Computed values

first-order quasi-harmonic phonons in HSE06 (with r2SCAN's k-mesh correction) predicts that Zn4P6N12S (I-43m) has an average linear thermal expansion coefficient at 300 K (HSE06) of 3.2 ×10⁻⁶ K⁻¹, a HSE06 average coefficient of linear thermal expansion between 300 and 1000 K of 4.5 ×10⁻⁶ K⁻¹, a HSE06 Grüneisen parameter γ at 300 K of 0.75, a (∂P/∂T)_V at 300 K (HSE06) of 1.53 MPa/K, a HSE06-calculated bulk modulus in the Reuss approximation at T = 300 K of 160.8 GPa and a HSE06 isobaric heat capacity at 300 K of 343 J/(mol K).
first-order quasi-harmonic phonons in HSE06 (with r2SCAN's k-mesh correction) gives β-NaFeO2-type magnesium silicon nitride (MgSiN2) an average linear thermal expansion coefficient at 300 K (HSE06) of 3.8 ×10⁻⁶ K⁻¹, a HSE06 average coefficient of linear thermal expansion between 300 and 1000 K of 5.6 ×10⁻⁶ K⁻¹, a HSE06 Grüneisen parameter γ at 300 K of 0.89, a (∂P/∂T)_V at 300 K (HSE06) of 2.11 MPa/K, a HSE06-calculated bulk modulus in the Reuss approximation at T = 300 K of 182.3 GPa and a HSE06 isobaric heat capacity at 300 K of 60.8 J/(mol K). Measurements on MgSiN2 (Pna21) find a linear thermal expansion coefficient of 3.82 10⁻⁶/K (polycrystal, 300 K), a bulk modulus of 184 GPa (powder) and a heat capacity of 61.72 J/(mol K) (polycrystal, 300 K, adiabatic calorimetry).
first-order quasi-harmonic phonons in HSE06 (with r2SCAN's k-mesh correction) gives Ag2MgSnTe4 (I-42m, no. 121) an average linear thermal expansion coefficient at 300 K (HSE06) of 7.9 ×10⁻⁶ K⁻¹, a HSE06 average coefficient of linear thermal expansion between 300 and 1000 K of 8.3 ×10⁻⁶ K⁻¹, a HSE06 Grüneisen parameter γ at 300 K of 0.76, a (∂P/∂T)_V at 300 K (HSE06) of 0.90 MPa/K, a HSE06-calculated bulk modulus in the Reuss approximation at T = 300 K of 37.2 GPa and a HSE06 isobaric heat capacity at 300 K of 194.4 J/(mol K).
first-order quasi-harmonic phonons in HSE06 (with r2SCAN's k-mesh correction) gives MgHf3N4 (R-3m, no. 166) an average linear thermal expansion coefficient at 300 K (HSE06) of 8.1 ×10⁻⁶ K⁻¹, a HSE06 average coefficient of linear thermal expansion between 300 and 1000 K of 9.3 ×10⁻⁶ K⁻¹, a HSE06 Grüneisen parameter γ at 300 K of 1.93, a (∂P/∂T)_V at 300 K (HSE06) of 5.51 MPa/K, a HSE06-calculated bulk modulus in the Reuss approximation at T = 300 K of 224.4 GPa and a HSE06 isobaric heat capacity at 300 K of 159.2 J/(mol K).